Simulation summary

Formula; Symmetry; System; Functional; Remark; Result; experiment
Li₂HI; P4/mmm; -; DFT (PBEsol); doubtful: the cell and its end members may not have kept one structure; mixing enthalpy with respect to Fm3̄m LiH and Fm3̄m LiI 297.9 meV per atom; -
Tl₃Sb; Fm3̄m; -; r2SCAN meta-GGA; -; formation energy per atom 0.01 eV atom⁻¹; -
Fe₂CoOs; Fm3̄m; -; r²SCAN+rVV10; -; "highest magnetic moment on any atom 3.12 μ_B; magnetic polarization J 2.08 T; abs(P(EF)) 43 %; FM stabilisation energy against the most favourable competing order 5 meV per magnetic atom"; -
CaC2-I; I4/mmm; +3% uniaxial strain along [110]; r2SCAN meta-GGA; -; mean ε_trans -0.353 %; -
kotulskite (PdTe); P6₃/mmc; at 2 GPa; rev-vdW-DF2; -; volume 21.9 A^3/atom; PdTe (P63/mmc) at ambient pressure: volume 21.17 Å³/atom (diffraction)
Ac5SbSe4; P63/mmc; -; r²SCAN+rVV10; -; volume 32.9 A^3/atom; -
ordered BaAl₀.₅Ga₀.₅SiH; Cm; -; r2SCAN meta-GGA; doubtful: it includes the strain energy of another functional's geometry; formation energy per atom -0.51 eV atom⁻¹; -
Mg₃Fe₂H₁₄; P4̄m2; -; r2SCAN meta-GGA; -; volume 6.9 A^3/atom; -